r2SCAN+rVV10 predicts that As2 La4 Si1 (#122) has a net spin moment of 0.00 Bohr magnetons per atom.
r2SCAN predicts that LiPuN2 (lithium plutonium nitride) (#141) has a net spin moment of 0.75 Bohr magnetons per atom.
r2SCAN gives Ag5Bi2F12 (C2/m) a net spin moment of 0.05 Bohr magnetons per atom.
r2SCAN gives Al1 B1 Ca1 S4 (#40) a net spin moment of 0.00 Bohr magnetons per atom.
AM05 gives Cr2GaN (chromium gallium nitride) (#160) (spins ferromagnetic) a net spin moment of 0.06 Bohr magnetons per atom.
HSE06 predicts that ScRuCo2C (scandium ruthenium cobalt carbide) (#123) (+2% biaxial strain in the (001) plane) has a net spin moment of 0.52 Bohr magnetons per atom.
r2SCAN predicts that Ca3Hf2Ge (calcium hafnium germanide) (#227) has a net spin moment of 0.00 Bohr magnetons per atom.
LDA gives intermetallic Mn2Pd3 (#139) (spins 120° spiral) a net spin moment of 0.00 Bohr magnetons per atom.
r2SCAN gives EuRhAl4Si2 (europium rhodium aluminum silicide) (#123) a net spin moment of 0.00 Bohr magnetons per atom. As measured, EuRhAl4Si2 (P4/mmm) has a saturation moment per atom of 0.875 μB (tetragonal ordered KCu4S3-type, single crystal, 1.8 K, isothermal magnetization).
r2SCAN gives intermetallic BaSr2Ca6 (#187) a net spin moment of 0.00 Bohr magnetons per atom.
PBEsol gives intermetallic IrCo4Pt (#5) a net spin moment of 1.15 Bohr magnetons per atom.
MS-B86bl gives ZrTiVTe6 (Cm) (remark: not the ground state) a net spin moment of 0.20 Bohr magnetons per atom.